First-principles data

- WMnO4 (space group I-4m2, #119): r2SCAN+U average atomic basin volume of manganese from Bader analysis 12.0 Å³, average atomic basin volume of tungsten from Bader analysis 8.5 Å³, average atomic basin volume of oxygen from Bader analysis 14.9 Å³
- SrTe (space group P63/mmc, #194): r2SCAN shifted to the HSE06 gap+SOC calculated onset–gap separation (E_onset − E_gap) 0.57 eV, direct absorption edge (α = 10 μm⁻¹) 3.33 eV, 589 nm absorption coefficient due to k-conserving transitions 0.00 per μm, photovoltaic efficiency limit of a 0.5 μm film from direct optical transitions 5.1 %
- ordered Hf0.5Zr0.5O2 (space group Pc, #7), Al_Zr-La_Hf associate, ordered mixed crystal: r²SCAN metastable (-/2-) double acceptor level above the valence band 0.58 eV
- ZrCu2P2 (space group P-3m1, #164): GGA-PBEsol (remark: without LO-TO splitting) ω_max(Γ) 351 cm-1
- AgSe (space group Pbca, #61): r²SCAN net magnetic moment μ 0.00 μB per atom
- Zr3S2Te4 (space group P3m1, #156): r2SCAN+rVV10 calculated band gap E_g 0.00 eV
- Pt12Ca2Ge7 (space group P-3, #147): r²SCAN DOS(E_F) 0.40 per eV per atom
- AuCaSi (space group Imm2, #44): r²SCAN bulk modulus B 84 GPa
- α-SnSe: r2SCAN+rVV10 bulk modulus B 31 GPa; vs experiment: bulk modulus = 31.1 GPa (alpha-SnSe, GeS type, orthorhombic Pnma, synchrotron powder XRD in DAC)
- InAgLa3 (space group Cmcm, #63): r²SCAN average volume per atom 31.6 Å^3/atom
- Gd3MnB7 (space group Cmcm): r²SCAN PDOS(E_F) of gadolinium 5d orbitals per eV per atom of Gd 0.39, PDOS(E_F) of gadolinium 4f orbitals per eV per atom of Gd 0.024, PDOS(E_F) of manganese 3d orbitals per eV per atom of Mn 0.84, PDOS(E_F) of boron 2p orbitals per eV per atom of B 0.090
- V2(PO4)(P2O7) (space group P-1): r2SCAN+U n-type DOS effective mass 11 m_e, effective conduction band density of states (300 K) 8.9e+20 cm⁻³, splitting between the lowest CB and the next like-spin CB 0.03 eV, spin splitting between the conduction band edges 1.01 eV, hole eff. mass 18 m_e, hole DOS effective mass 10 m_e
- Ta2GaB (space group R3m): GGA-PBEsol formation enthalpy -0.49 eV/atom
- Sn3Pd4YLa2 (space group P-4m2, #115): r²SCAN PDOS(E_F) of lanthanum 5d orbitals per eV per atom of La 1.15, PDOS(E_F) of lanthanum 4f orbitals per eV per atom of La 0.10, PDOS(E_F) of yttrium 4d orbitals per eV per atom of Y 0.85, PDOS(E_F) of palladium 4d orbitals per eV per atom of Pd 0.30, PDOS(E_F) of tin 5s orbitals per eV per atom of Sn 0.029, PDOS(E_F) of tin 5p orbitals per eV per atom of Sn 0.69
- Fe6NiGaN2 (space group Fm-3m): r²SCAN Fe 3d PDOS per atom integrated over occupied states 6.6, occupied Fe 3d band centre relative to E_F -2.83 eV, Ni 3d PDOS per atom integrated over occupied states 8.8, occupied Ni 3d band centre relative to E_F -1.98 eV, Ga 4s PDOS per atom integrated over occupied states 1.3, occupied Ga 4s band centre relative to E_F -7.95 eV
- PdTi6As2 (space group P-62m, #189): r²SCAN unscreened Drude plasma frequency ħω_p 3.10 eV, smallest principal Drude plasma energy ħω_p 2.08 eV, lowest volume plasmon energy E_p 9.68 eV, localized surface plasmon resonance quality factor −ε_1/ε_2 at 633 nm 0.12, solar absorptance of an opaque sample 41 %, light transmittance τ_v of a 10 nm layer 23 %
- In4LaBa (space group F-43m, #216): r²SCAN first-neighbor distance r(In–In) 3.12 Å, shortest Ba–In bond length 3.67 Å, shortest La–In bond length 3.67 Å
- Zn2PN3 (space group Cmc21, #36), p-type carriers: PBEsol on HSE06 bands (remark: Along at least one direction, the mobility isn't converged) 300 K effective density of states of the band 4.8 ×10¹⁹ per cm³, model-predicted Seebeck coefficient α at a doping level of 1e18 cm⁻³ and T = 300 K 500 μV K⁻¹, modeled (S²σ)_max at room temperature 15 μW/(cm K²), high-frequency dielectric constant 4.80, static relative permittivity 10.4, energy of the highest-frequency phonon mode 137 meV
- melilite-type Be2Nd2SiO7: r2SCAN+rVV10 formation enthalpy -3.43 eV/atom
- PbCu2O2 (space group C2/c), temperature: 600, bands: hse06, carriers: holes, doping: 19: phonons at Γ and the response to a field (r2SCAN+U) low-frequency dielectric constant used as input to AMSET 13.9, effective polar phonon energy 28 meV
- PdZnLa2O6 (space group P21/c, #14): r²SCAN energy above hull (E_hull) 0.0 meV atom⁻¹, cohesive energy 5.47 eV/atom, density 7.27 g/cm3
- Sr2Pb2Cu3CmO8 (space group P2/m, #10): r²SCAN effective mass of electrons 0.98 m_e
- Ni2RhSb (space group I-4m2): r²SCAN absorption cross section per unit volume of a small sphere in water from 400 to 700 nm 20 μm²/μm³, absorption cross section per unit volume of a small sphere in water from 700 to 1350 nm 4.7 μm²/μm³
- 1T-VSe2 (0001) surface: r²SCAN work function 5.40 eV; vs experiment: VSe2 (P-3m1): work function = 5 eV (film, 1 layer, 300 K, synchrotron photoemission)
- Sn2AlInBa3 (space group Imm2, #44): r²SCAN (remark: metallic, and in good metals electrons carry most of the heat) ratio of bulk modulus to shear modulus 1.55, longitudinal sound velocity v_L 3.47 km/s, speed of sound (transverse waves) 2.04 km/s, average sound velocity 2.26 km/s, characteristic Debye temperature Θ 202 K, minimum lattice thermal conductivity 0.38 W/(m·K)
- Sn23Co6Ho7 (space group P-3m1, #164): r²SCAN (remark: 4f levels left out) calculated band gap in the presence of spin-orbit coupling 0.00 eV
- SnTi2S6 (space group P-31m, #162): rev-vdW-DF2 density 3.67 g/cm3, decomposition energy (negative if stable) 75 meV atom⁻¹
- AgNiLa4 (space group P21/m, #11): r²SCAN worst-axis resistivity scaling figure of merit ρ_0 × λ 35.3 ×10⁻¹⁶ Ω m²
- ZrIr2Si2 (space group P4/nmm): r²SCAN worst-axis resistivity scaling figure of merit ρ_0 × λ 22.0 ×10⁻¹⁶ Ω m²
- TaAg3S3Te (space group R3m, #160): BEEF-vdW lowest zone-center optical phonon frequency (negative if imaginary) 32.70 cm-1
- Sn2Pt2VSc (010) surface (space group Pmn21, #31), outermost layer ScSn, subsurface Pt, from the bulk band edges: r²SCAN surface electron affinity (EA) 3.86 eV
- AgAl(SO4)2 (space group C2/m): r²SCAN Fröhlich polaron constant α of conduction electrons 3.55, stabilisation energy of the electron polaron 183 meV, conduction-band polaron mass 1.4 m_e, hole Fröhlich coupling constant 9.90, average ħω_LO 49 meV